Computed values

* Au6Cu in P4/mmm: r2SCAN meta-GGA ε″ (interband, 3 eV) 7.5, ε″ (interband, 5 eV) 4.8
* A15 Nb3Sb: r2SCAN meta-GGA V/N 18.4 Å3/atom [observed: volume 18.19 Å³/atom (diffraction)]
* FeGeMn in Pmmn, ε_biax = +2.4% in the (001) plane, all other strains zero: SCAN+rVV10 DOS near E_F (about ±0.2 eV) 0.479 states/eV per atom, electron spin polarization in an energy window around E_F -36.03 %, maximum local spin moment 3.279 μB
* MoN2Zn in P6_3mc, CB electrons: r2SCAN + SOC (remark: The undoped crystal's own electrons and holes change the coefficient by 10 μV/K or more up to 10¹⁹ per cm³ at 300 K, up to 10²⁰ at 600 K and up to 10²⁰ at 900 K, and the second set's often at heavier doping and lower temperature too. Those values hang on the gap, and on giving electrons and holes the same relaxation time. r2SCAN usually makes a gap too narrow. HSE06 gives these bands a gap of 0.53 eV) thermopower S with 1e+18 carriers/cm³ at 300 K -115 μV/K, thermopower S with 1e+19 carriers/cm³ at 300 K -227 μV/K, thermopower S with 1e+20 carriers/cm³ at 300 K -163 μV/K, thermopower S with 1e+21 carriers/cm³ at 300 K -52 μV/K
* Al2C4Ti5V in P3m1: SevenNet-l3i5 (machine-learned potential) bulk elastic modulus 149 GPa
* AgScSn2 in P4/mmm: r2SCAN meta-GGA ΔE_f -0.32 eV atom⁻¹
* AuCa3Pt2 in P4/mmm: r2SCAN meta-GGA real relative permittivity (n² − k²) at 633 nm -15, dielectric loss factor ε″ at 633 nm wavelength 13
* AuLiSrZr in F-43m: SCAN+rVV10 V/N 22.9 Å3/atom
* C10H8CdN2O2S2 in P2_1/c: r2SCAN+rVV10 average QTAIM charge of N -0.70 e, average QTAIM charge of H 0.10 e, average QTAIM charge of Cd 1.13 e, average QTAIM charge of C 0.13 e, average QTAIM charge of O -0.67 e, average QTAIM charge of S -0.24 e
* InGaAs (81.25% In)/In0.4375Al0.5625P0.625Sb0.375 (substrate: GaAs0.125Sb0.875(001)): HSE06 + SOC valence band offset ΔE_v (positive if lower in In0.4375Al0.5625P0.625Sb0.375) -0.0282 eV, computed bandgap of In0.8125Ga0.1875As 0.321 eV
* Ga2I3Tl in I4/mmm: r2SCAN+rVV10 CBM effective mass 0.35 m0
* Ge7Si9 (210) surface in Pm, Ge7Si9-terminated, with Ge7Si9 beneath: r2SCAN meta-GGA surface energy averaged over both terminations 1.44 J m⁻², average tensile surface stress (τ_11 + τ_22)/2 0.3 N/m
* H2MgO10P2V2 in P-1: r2SCAN+U ΔE_f -2.43 eV atom⁻¹
* monoclinic F6KRb2Y, holes: HSE06 + SOC (remark: The holes are so heavy that they may hop rather than move in bands, which the calculation assumes) thermopower S with 1e+18 carriers/cm³ at 300 K 837 μV/K, thermopower S with 1e+19 carriers/cm³ at 300 K 639 μV/K, thermopower S with 1e+20 carriers/cm³ at 300 K 440 μV/K, thermopower S with 1e+21 carriers/cm³ at 300 K 242 μV/K
* Br6LiPuSr in P-31c: r2SCAN+rVV10 energy offset ΔE to the next same-spin valence band 0.00 eV, energy spacing ΔE between the α- and β-spin valence-band tops 1.66 eV
* La6Co13In in I4/mcm: r2SCAN meta-GGA total magnetic moment per atom 1.03 Bohr magnetons per atom
* Cd3S2Te in Fdd2, Te on the Cd site (TeCd), 16b site (0.02, 0.08, 0.51): HSE06 hybrid DFT trap level E_t − E_v (2+/+) 0.42 eV, trap depth E_c − E_t (2+/+) 1.25 eV, trap level E_t − E_v (+/0) 0.85 eV, trap depth E_c − E_t (+/0) 0.82 eV, trap level E_t − E_v (0/−) 1.54 eV, trap depth E_c − E_t (0/−) 0.13 eV
* Zr8Pd3In in P4/mmm: r2SCAN meta-GGA density of states at the Fermi energy 0.73 per eV per atom
* B4O7Pb in Pmn2_1, native O interstitial (O(i)), under the most favorable growth conditions for the defect: r2SCAN with HSE06 band edges defect formation energy of the +2 charge state for E_F at the valence band edge 2.91 eV, defect formation energy of the +1 charge state for E_F at the valence band edge 3.34 eV, defect formation energy of the 0 charge state for E_F at the valence band edge 4.20 eV, defect formation energy of the -2 charge state for E_F at the valence band edge 10.34 eV
* O5Pb3Ti in P2_1: r2SCAN meta-GGA bandgap (r2SCAN, SOC not included) 3.03 eV
* AlHfPd5 in P4/mmm: r2SCAN meta-GGA density of states at the Fermi energy 0.17 per eV per atom
* In3Rh2Ti2 in R-3m: r2SCAN meta-GGA computed electronic band gap 0.00 eV
* RuAsP in Pmn21: r2SCAN shifted to the HSE06 gap refractive index n_a at 589 nm 4.62, n_b(589 nm) 5.24, n_c(589 nm) 5.56
* ilmenite CdO3Sn: r2SCAN meta-GGA V/N 13.1 Å3/atom